Calculated properties

We ran HSE06+D3 on orthorhombic HfSe3 [Cmcm] (ε_biax = -1% in the (010) plane) and found that its theoretical electronic band gap is 0.76 eV. When unstrained HfSe3 (ZrSe3 type, P21/m) is measured, the optical gap is 1.02 eV (diffuse reflectance spectroscopy). We ran r2SCAN+U+rVV10 on triclinic KSn2VF8 [P-1] and found that its Curie transition temperature is 0.37 K, its mean-field transition temperature TMF is 0.77 K, its ΘCW is 0.77 K and its spin wave (SW) bandwidth WSW is 0.37 meV. We ran PBEsol on Ni3In [Pm-3m] and found that its magnetic moment per atom is 0.17 μB per atom. When ScB2(11-20) on top of AlGaN2(100) [wurtzite (11-20)] is calculated with r2SCAN+rVV10, the shortest interatomic distance across the interface is 1.62 angstrom and the interfacial dipole shift is -0.0201 eV. We ran r2SCAN on rhombohedral Y2Co15Cu2 [R-3m] and found that its electric field gradient Vzz at Y is 4.34 ×10²¹ V/m², its yttrium electric field gradient (EFG) asymmetry parameter is 0.00, its electric field gradient Vzz at Cu is 1.62 ×10²¹ V/m², its copper electric field gradient (EFG) asymmetry parameter is 0.00, its magnitude of the Cu quadrupole coupling constant is 8.59 MHz and its highest nuclear quadrupole resonance frequency of copper is 4.30 MHz. When beryllium-site lithium in wurtzite BeTe is calculated with r2SCAN with HSE06 band edges, the trap level Et − Ev (-1/0) is 0.12 eV and the trap depth Ec − Et (-1/0) is 2.80 eV. When rhombohedral Ba2Mg12Al5 [R-3m] is calculated with r2SCAN, the product of resistivity and electron mean free path along the least favourable axis is 27.7 ×10⁻¹⁶ Ω m². When tetragonal BaMg6Al2 [P4/mmm] is calculated with r2SCAN, the ΔEf is -0.09 eV atom⁻¹. We ran r2SCAN+rVV10 on YbHg(110) on top of AlSb(110) and found that its shortest interatomic distance across the interface is 2.76 angstrom and its interfacial dipole shift is -1.02 eV. When C_i migration in zinc-blende ZnSe (q = 0, unpaired electrons: 2) is calculated with HSE06 (remark: If the spin changes on the way, to 0 unpaired electrons, the barrier in r2SCAN could be as low as 0.99 eV; If the spin changes on the way, to 0 unpaired electrons, the barrier in HSE06 could be as low as 0.88 eV; In r2SCAN, in the smaller cell, this record's own spin lies at only 0.86 eV at the highest saddle of the path with 0 unpaired electrons), the E_mig for 3D diffusion is 1.46 eV. We ran r2SCAN on orthorhombic Al2O3 [Cmc21] and found that its electric field gradient Vzz at Al is -3.27 ×10²¹ V/m², its aluminum electric field gradient (EFG) asymmetry parameter is 0.30, its magnitude of the Al quadrupole coupling constant is 11.6 MHz and its highest nuclear quadrupole resonance frequency of aluminum is 3.42 MHz. In the lab, Al2O3 (C2/m) shows a quadrupole coupling of 6.4 MHz (for Al, for ²⁷Al at the tetrahedral site, the larger of two, by nuclear magnetic resonance, on a mixture with corundum). When boron-site beryllium in beta-B2O3 (Δμ at the growth limit of lowest defect ΔHf) is calculated with r2SCAN with HSE06 band edges, the midgap formation energy is -1.48 eV. When tetragonal MgMnAu4 [P4/mmm] is calculated with r2SCAN, the mean Bader atomic volume of magnesium is 5.5 Å^3, the mean Bader atomic volume of manganese is 11.1 Å^3 and the mean Bader atomic volume of gold is 21.6 Å^3. We ran r2SCAN + SOC on orthorhombic LaNbNi2Sn2 [Pmn21] and found that its SOC-induced valence-band spin splitting is 47 meV and its energy separation of the spin-split conduction bands is 25 meV. We ran r2SCAN on monoclinic Hg2TeF5 [Cm] and found that its optical transmission window width above the lowest-energy plasmon is 2.08 eV, its hyperbolic bandwidth is 2.80 eV, its chroma is 5, its CIE L* is 67, its color coordinate a* is 0.00 and its b* value is 5. We ran r2SCAN on rhombohedral TbMo6S8 [R-3] and found that its absorption cross section per unit volume of a small sphere in water from 400 to 700 nm is 7.9 μm²/μm³ and its absorption cross section per unit volume of a small sphere in water from 700 to 1350 nm is 1.2 μm²/μm³.